Computed values

| Compound | Space group | System | experiment | Theory | Remark | Result |
|---|---|---|---|---|---|---|
| HfSiS/1L α-In2Se3 (tetrahedral In down) junction | - | - | - | r2SCAN+rVV10 | - | unrelaxed work of separation 0.292 J/m²; spacing 3.121 Å; work function of the contact 4.711 eV; change of vacuum level on adding the sheet 1.280 eV |
| YTOS (Y2Ti2O5S2) | I4/mmm, #139 | electrons | - | r2SCAN+SOC | The undoped crystal's own electrons and holes change the coefficient by 10 μV/K or more up to 10¹⁸ per cm³ at 900 K, and the second set's often at heavier doping and lower temperature too. Those values hang on the gap, and on giving electrons and holes the same relaxation time. r2SCAN usually makes a gap too narrow. HSE06 gives these bands a gap of 1.91 eV | Seebeck coefficient at 600 K (doping 1e+18 per cm³) -635 μV/K; Seebeck coefficient at 600 K (doping 1e+19 per cm³) -437 μV/K; Seebeck coefficient at 600 K (doping 1e+20 per cm³) -240 μV/K; Seebeck coefficient at 600 K (doping 1e+21 per cm³) -63 μV/K |
| TiN (100) [Fm-3m]/ThS2 (100) [Pnma] | - | - | - | r2SCAN+rVV10 with HSE06 band edges | this method failed a lab check: a barrier's change between two metals on one substrate | electron barrier -0.197 eV; hole barrier 1.84 eV |
| TeSO5 | P-1, #2 | - | - | r2SCAN+rVV10 | - | bulk modulus 46 GPa |
| Ba4SrPbN2Bi2 | Cmmm, #65 | - | - | r2SCAN | - | shear modulus (Hill average) 25.93 GPa; Young's modulus (Hill average) 64.70 GPa; Poisson's ratio (Hill average) 0.247; longitudinal speed of sound in a polycrystal 3.395 km/s; transverse speed of sound in a polycrystal 1.967 km/s |
| Li3As (0001) [P63/mmc]/CaGeN2 (110) [I-42d] heterointerface | - | - | - | r2SCAN+rVV10 with HSE06 band edges | - | valence offset (film less substrate) 1.60 eV; conduction offset (film less substrate) -1.33 eV |
| delafossite LaCuO2 | R-3m | - | - | r2SCAN | - | energy above hull 19 meV/atom; cohesive energy 5.87 eV/atom; density 5.38 g/cm³ |
| Cs2HfCl5F | I4mm, #107 | - | - | r2SCAN+rVV10 | - | electron effective mass 2.00 electron masses |
| ordered W0.5Mo0.5Cr | Fm-3m, #225 | - | - | r2SCAN | - | plasma frequency 5.78 eV; rms Fermi velocity 6.20 ×10⁵ m/s; resistivity times mean free path 9.66 ×10⁻¹⁶ Ω m²; spin polarisation of current -23 % |
| Sc3RhAl3Si2 | P-62m, #189 | - | - | r2SCAN | - | resistivity rise at 300 K 0.39 % per K; resistivity at 77 K 4.4 μΩ cm; resistivity of 8nm wire along best of three axes at 300 K 61 μΩ cm; current weighted mean free path at 300 K 8.4 nm; Drude lifetime at 300 K 15 fs; electronic thermal conductivity by Wiedemann Franz at 300 K 18 W/(m K) |
| Li5TaO5 | C2/m, #12 | vacancy on the tantalum sublattice, Δμ at the growth limit of lowest defect ΔH_f | - | r2SCAN with HSE06 band edges | further charges may be stable | formation energy with Fermi level at valence band top (charge 0) 5.39 eV; formation energy with Fermi level at valence band top (charge -1) 7.39 eV; formation energy with Fermi level at valence band top (charge -2) 9.35 eV; formation energy with Fermi level at valence band top (charge -3) 12.07 eV; formation energy with Fermi level at valence band top (charge -4) 15.42 eV; formation energy with Fermi level at valence band top (charge -5) 19.20 eV |
| RbNb3O8 | Pmmn | - | - | r2SCAN | - | energy above hull 0.0 meV/atom; cohesive energy 6.41 eV/atom; density 4.20 g/cm³ |
| Hf4FeCu | P4/mmm, #123 | - | - | r2SCAN | - | elastic constant (C11) 217 GPa; elastic constant (C12) 69.9 GPa; elastic constant (C13) 88.9 GPa; elastic constant (C33) 186 GPa; elastic constant (C44) 50.3 GPa; elastic constant (C66) 49.9 GPa |
| PtSeO3 | P21/m, #11 | - | - | r2SCAN+rVV10 | - | field gradient Vzz (Se) -36.3 ×10²¹ V/m²; field gradient's asymmetry (Se) 0.09 |
| Ti2ON2 | P1, #1 | - | - | HSE06 | - | theoretical least direct gap 2.09 eV; theoretical band gap with spin-orbit coupling 2.03 eV |
| TmNiO3 | Pnma | - | - | r2SCAN+U | - | states at the Fermi level 0.13 per eV per atom |
| 2H-MoSe2 | P63/mmc | - | static permittivity = 17.8 (2H, in the basal plane, infrared reflectivity) | r2SCAN and r2SCAN+rVV10 | - | static dielectric constant 13.2 |
| InGaO3 II | - | - | - | HSE06 | - | complexity factor of the electrons in HSE06 1; electron mass in HSE06, in the lightest direction 0.24 mₑ; electron mass in HSE06, in the heaviest direction 0.24 mₑ; least vertical distance from the electrons' band to the next, near its edge, in HSE06 1.89 eV; assured complexity factor of the electrons in HSE06 1; assured density-of-states mass of the electrons in HSE06 0.24 mₑ |
| Ca2Al2Te5 | P-3m1, #164 | (0001) plane strained biaxially by -0.8% | - | r2SCAN+D3(BJ) | - | volume 32.3 Å³ per atom |
| ordered Sr0.5Ca0.5Co2Ga2 | F222, #22 | m/n superlattice, m = 1, n = 1 | - | MACE-MPA-0 (machine-learned potential) | - | formation energy -0.22 eV per atom |
| cadmium selenide (CdSe) | R3m, #160 | - | CdSe (P63mc): volume = 28.05 Å³/atom (diffraction) | Stillinger-Weber (force field) | - | volume 27.7 Å³ per atom |
| Mn6TiO12 | P-1, #2 | - | - | r2SCAN+U | - | magnetic moment 1.16 μB per atom |
| La3BiThO4Te | P4mm, #99 | - | - | HSE06 | - | theoretical band gap 0.99 eV |
| Ba3Rh7B2 | C2/m, #12 | neutral vacancy on the barium sublattice (20-fold site), 36-atom cell, μ_i = μ_i(pure element) | - | r2SCAN | - | formation energy 2.45 eV |
| C8H8Br2CoN2S2 | C2/c, #15 | - | - | r2SCAN+rVV10 | without LO-TO splitting | highest zone-center phonon 3478 cm⁻¹ |
| LaAg4Sn2 | P42/mnm | - | - | r2SCAN | elastically unstable | density 8.56 g/cm³ |
| La2Si2As2P3H | P21, #4 | - | - | PBEsol | - | magnetic moment 0.00 μB per atom |
| TmNiSi2 | Cmcm, #63 | - | - | r2SCAN | metallic, and in good metals electrons carry most of the heat | bulk over shear modulus 1.93; longitudinal sound speed 5.55 km/s; transverse sound speed 3.08 km/s; mean sound speed 3.43 km/s; Debye temperature 408 K; minimum lattice thermal conductivity 1.0 W/(m K) |
| Li2AgNiF6 | P1, #1 | - | - | r2SCAN+U | - | other spins edge below the valence band top 0.28 eV; other spins edge above the conduction band bottom 3.87 eV |
| SrMgAl2Ge2 | P-3m1, #164 | - | - | r2SCAN | - | mean interband ε2 from 800 to 2500 nm 21 |
| Sb2Se3 (100) [Pnma] on a Ga2AsP (100) [P-4m2] [zincblende (110)] substrate | - | - | - | r2SCAN+rVV10 | - | work of separation 0.390 J/m²; shortest distance across 2.61 Å; interface dipole -0.649 eV |
| ordered SnSe0.5S0.5 | Pmn21, #31 | - | - | HSE06+SOC | - | undoped Seebeck coefficient (600 K) -218 μV/K; undoped Seebeck coefficient (900 K) -178 μV/K |